Simulation summary

## BSeF (R3m)
r2SCAN+D3(BJ) results
atomic volume: 15.8 Å3/atom

## hexagonal diamond tin (P63/mmc), -1% (0001) biaxial strain
WC results
atomic volume: 34.9 Å3/atom
experimental value: unstrained Sn (I41/amd): volume = 27.06 Å³/atom (298 K, diffraction)

## distrontium cuprate (Sr2CuO3) (Immm), +1.5% (100) biaxial strain
SevenNet-0 (machine-learned potential) results
atomic volume: 15.2 Å3/atom
experimental value: unstrained Sr2CuO3 (Immm): volume = 14.54 Å³/atom (diffraction)

## Bi2Si3O9 (P63/m), at 2 GPa
r2SCAN meta-GGA results
atomic volume: 13.4 Å3/atom